Q: What does r²SCAN give for Zr2Ge (I4/mcm)?
A: The volume is 20.0 Å³/atom.

Q: What does r²SCAN give for Li2P2Zr (P-3m1)?
A: The volume is 17.1 Å³/atom.

Task: estimate the MACE-MPA-0 (machine-learned potential) result for In3NbO4 (Imm2).
Answer: volume 19.4 Å³/atom

Task: estimate the r²SCAN result for F6PdTl2 (P-3m1).
Answer: volume 15.7 Å³/atom

Q: What does HSE06+D3 give for SiTe (Cmc21)?
A: The volume is 26.4 Å³/atom.

Q: What does r²SCAN give for CuPuS3Tl (Cmcm)?
A: The volume is 23.9 Å³/atom.

Q: What does PBEsol give for As3Sn4 (R-3m)?
A: The volume is 24.7 Å³/atom.
Experiment gives As3Sn4 (R-3m) a volume of 24.76 Å³/atom (diffraction).

Task: estimate the r2SCAN+SOC result for CaIrPtSi2 (P4/nmm).
Answer: volume 16.9 Å³/atom

Q: What does r²SCAN give for AlGe7Ti4 (I-4m2)?
A: The volume is 15.9 Å³/atom.

Q: What does optB86b-vdW give for AsK3Nb2Se11 (Cc)?
A: The volume is 27.4 Å³/atom.
Measurements on it find a volume of 27.76 Å³/atom (diffraction).

Q: What does r²SCAN give for In4Pd2Sr (Pnma)?
A: The volume is 22.5 Å³/atom.

Q: What does r²SCAN give for CrB-type scandium monosilicide (Cmcm) (at a pressure of 7.5 GPa)?
A: The volume is 17.0 Å³/atom.

Task: estimate the r2SCAN+SOC result for CGe6Sn (Cm).
Answer: volume 21.0 Å³/atom

Task: estimate the rVV10 result for S3SeTe2Zr3 (P31m).
Answer: volume 26.6 Å³/atom

Task: estimate the r²SCAN result for Zr2WCrB2N2 (Amm2).
Answer: volume 10.8 Å³/atom

Q: What does PBEsol give for B6Nb5 (Cmmm) (+1% uniaxial deformation along [010])?
A: The volume is 10.7 Å³/atom.

Q: What does PBEsol give for calcium metagermanate perovskite (Pnma)?
A: The volume is 10.4 Å³/atom.
Measurements on CaGeO3 (Pnma) find a volume of 10.32 Å³/atom (diffraction).

Task: estimate the r²SCAN result for Ge2Si2TaTi (C2).
Answer: volume 15.0 Å³/atom

Task: estimate the HSE06 result for CuO4Sr2Zn (Amm2).
Answer: volume 13.7 Å³/atom

Q: What does optB86b-vdW give for Ti3Nb3Al2C4 (P-3m1)?
A: The volume is 13.1 Å³/atom.

Q: What does r²SCAN give for Co2Ge3Y2 (Cmcm)?
A: The volume is 17.8 Å³/atom.

Q: What does PET-OMat-S (machine-learned potential) give for Al2AsPSe6Te2 (P1)?
A: The volume is 30.0 Å³/atom.

Task: estimate the MACE-MPA-0 (machine-learned potential) result for AgFe2Mg3 (P4/mmm).
Answer: volume 16.3 Å³/atom

Task: estimate the r²SCAN result for GeNiPt (P4/nmm).
Answer: volume 13.6 Å³/atom

Task: estimate the r²SCAN result for MnNb4Ru5 (C2/m).
Answer: volume 15.4 Å³/atom

Q: What does r²SCAN give for CrNiV2 (P4/mmm)?
A: The volume is 12.5 Å³/atom.

Q: What does r²SCAN give for BaCu6P4 (I4/mmm)?
A: The volume is 16.2 Å³/atom.

Q: What does TM give for Ba2La2O2Se3 (C2/m)?
A: The volume is 27.2 Å³/atom.

Task: estimate the PBEsol result for Mg2Sn3O8 (C2/m).
Answer: volume 12.5 Å³/atom

Q: What does r²SCAN give for InLa6Mg (Fm-3m)?
A: The volume is 33.2 Å³/atom.

Q: What does r²SCAN give for B6Sb (R-3m)?
A: The volume is 10.3 Å³/atom.

Task: estimate the r2SCAN+rVV10 result for F3O4SbSn3 (R3).
Answer: volume 17.1 Å³/atom